hexagonal InFeO₃ (P6₃/mmc) | r2SCAN+U | volume: 11.8 Å³ per atom; vs experiment: volume = 11.67 Å³/atom (296 K, diffraction)
Al₂Pd₈Te (C2/m) | r2SCAN meta-GGA | theoretical band gap with spin-orbit coupling: 0.00 eV